{"formula": "triclinic C32H16GeI2N8", "sg": "P-1", "xc": "DFT-HSE06", "calculated least direct gap [eV]": 1.40, "calculated band gap with spin-orbit coupling [eV]": 1.40, "calculated least direct gap with spin-orbit coupling [eV]": 1.40}
{"formula": "Sr2GeSe4", "sg": "P21", "xc": "r2SCAN+rVV10 and r2SCAN", "remark": "signs depend on the cell's orientation", "piezoelectric stress coefficient (e34) [C/m²]": 0.05, "piezoelectric stress coefficient (e36) [C/m²]": 0.02}
{"formula": "orthorhombic SnCrCuS4", "sg": "Imma", "xc": "DFT-r2SCAN", "formation energy [eV per atom]": -0.72}
{"formula": "Rb3SbF6", "sg": "R3", "case": "-1% biaxial strain in the (0001) plane", "xc": "DFT-HSE06", "calculated smallest direct gap [eV]": 5.660, "energy relative to the unstrained cell [meV/atom]": 0.943, "mean in-plane stress, positive in tension [GPa]": -0.585}
{"formula": "cubic IrBiS", "sg": "P213", "xc": "HSE06 + spin-orbit coupling", "undoped Seebeck coefficient with scattering by density of states (600 K) [μV/K]": 506, "undoped Seebeck coefficient with scattering by density of states (900 K) [μV/K]": 415}
{"formula": "rhombohedral Ag3Co4", "sg": "R-3m", "xc": "SevenNet-l3i5 (machine-learned potential)", "shear modulus (Hill average) [GPa]": 49.93, "Young's modulus (Hill average) [GPa]": 135.2, "elastic constant C11 [GPa]": 228.7, "elastic constant C12 [GPa]": 126.6, "elastic constant C13 [GPa]": 93.00, "elastic constant C33 [GPa]": 306.6}
{"formula": "NaLaNb2O6", "sg": "P4/mmm", "xc": "MACE-MPA-0 (machine-learned potential)", "shear modulus (Hill average) [GPa]": 55.64, "Young's modulus (Hill average) [GPa]": 151.8, "elastic constant C11 [GPa]": 342.0, "elastic constant C12 [GPa]": 94.46, "elastic constant C13 [GPa]": 113.8, "elastic constant C33 [GPa]": 348.4}
{"formula": "NiPd", "sg": "R-3m", "xc": "DFT-r2SCAN", "electrons per atom (filled shells, Ni 3d)": 8.7, "band centre from the Fermi level (filled shells, Ni 3d) [eV]": -2.22, "electrons per atom (filled shells, Pd 4d)": 9.3, "band centre from the Fermi level (filled shells, Pd 4d) [eV]": -3.21}
{"formula": "Zr6RhIn2", "sg": "P-62m", "xc": "DFT-r2SCAN", "mean interband ε2 from 800 to 2500 nm": 33}
{"formula": "rhombohedral TaS2", "sg": "R-3m", "xc": "r2SCAN+rVV10", "volume [Å³ per atom]": 19.9, "experiment": "TaS2 (Fmm2): volume 35.06 Å³/atom (diffraction)"}
{"formula": "tetragonal AuCu2Ni", "sg": "I-4m2", "xc": "DFT-r2SCAN", "colour CIELAB (L*)": 83, "colour CIELAB (a*)": -1, "colour CIELAB (b*)": 4, "colour CIELAB (C*)": 4}
{"formula": "HBr phase III", "case": "at 1 GPa", "xc": "DFT (LDA)", "lowest optical phonon at the zone centre (negative if imaginary) [cm⁻¹]": 56.64}